Computed values

SrMgZnGa2 (space group I-4m2), (110)-plane biaxial strain: +1.5%; r²SCAN+SOC; volume: 22.4 Å³/atom
Bi3ScIr4O14 (space group R-3m); DFT (r2SCAN); volume: 12.1 Å³/atom
HfNiSi3 (space group Cmmm); DFT (r2SCAN); volume: 14.7 Å³/atom
C5H7N3 (space group P212121); r²SCAN+rVV10; volume: 8.2 Å³/atom; vs expt.: volume 8.60 Å³/atom (120 K, diffraction)
Cs4BeSb2 (space group R-3m); r²SCAN+rVV10; volume: 49.2 Å³/atom
CoGaGe2 (space group R-3m); DFT (r2SCAN); volume: 16.6 Å³/atom
NiRhTaO6 (space group P42nm); r²SCAN+U; volume: 10.8 Å³/atom
Bi4Rh4O13 (space group F-43m); DFT (r2SCAN); volume: 12.5 Å³/atom
La2GaIrO6 (space group P21/c); DFT (r2SCAN); volume: 12.3 Å³/atom
ordered InGa0.5Al0.5O3 (space group P-6m2), (0001)-plane biaxial strain: +1.6%; DFT (r2SCAN); volume: 11.4 Å³/atom
Nb2PtGa (space group Pmmm); DFT (r2SCAN); volume: 16.2 Å³/atom
H-phase Ti2AlC, under uniaxial strain of -2% in the [0001] direction; hybrid DFT (HSE06); volume: 13.5 Å³/atom
TiMoN2 (space group P63/mmc); DFT (r2SCAN); volume: 9.7 Å³/atom
NbCoPd (space group Cmcm); DFT (r2SCAN); volume: 14.4 Å³/atom
Mg4Au5Ge (space group P4/mmm); DFT (r2SCAN); volume: 17.6 Å³/atom
L12 Pt3Ag; LAK; volume: 16.6 Å³/atom; vs expt.: volume 14.83 Å³/atom (diffraction)
Pd2BiTe (space group P-6m2); hybrid DFT (HSE06); volume: 21.9 Å³/atom
CuAl0.35In0.65Te2 (space group I-42d), disordered solid solution; r²SCAN+rVV10; volume: 28.8 Å³/atom
Ba4AgAuO4F2 (space group C2/m); hybrid DFT (HSE06); volume: 22.8 Å³/atom
ordered InAs0.2Sb0.8 (space group I-4); DFT (r2SCAN); volume: 33.8 Å³/atom
WSb2 (space group I4/mcm); DFT (PBEsol); volume: 20.6 Å³/atom
ScTiS (space group P4/nmm); HISS; volume: 18.0 Å³/atom
PdCuGe (space group C2/m); DFT (r2SCAN); volume: 14.4 Å³/atom
NbSn (space group P213); DFT (PBEsol); volume: 19.6 Å³/atom
GaTaO4 (space group Pnc2); DFT (r2SCAN); volume: 10.6 Å³/atom
Pd3B (space group Pnma); DFT (r2SCAN); volume: 12.7 Å³/atom; vs expt.: volume 12.49 Å³/atom (diffraction)
Pt2RhAl (space group P4/mmm); r²SCAN-L; volume: 14.6 Å³/atom
BaSrPdZn (space group R3m); r²SCAN+rVV10; volume: 34.9 Å³/atom
Y2P (space group Pnma); DFT (r2SCAN); volume: 24.6 Å³/atom
C17H16ClN2O2P (space group P-1); r²SCAN+rVV10; volume: 10.2 Å³/atom
K2ScPaS4 (space group P2/m); DFT (r2SCAN); volume: 24.8 Å³/atom
Ba2GeO2Te2 (space group P21/m); r²SCAN+rVV10; volume: 26.0 Å³/atom